Simulation summary

Q: What does DFT-PBEsol give for rock-salt ScS (Fm-3m)?
A: The compression modulus is 111 GPa.

Task: estimate the DFT-PBEsol result for zinc-blende aluminium arsenide (biaxial ε∥ = -1.5%, (001) plane).
Answer: calculated E_gap 1.21 eV
Experiment gives unstrained AlAs (cubic, F-43m) a band gap of 2.16 eV (indirect).

Q: What does DFT-PBEsol give for AuCu3-type LuPt₃?
A: The mean atomic volume is 16.3 Å³ per atom.
Measurements on it find a volume of 16.33 Å³/atom (diffraction).

Q: What does r2SCAN, from the optical spectrum give for strontium disilicide (SrSi₂) (P6/mmm, No. 191)?
A: The Drude plasma energy ħω_p is 5.90 eV.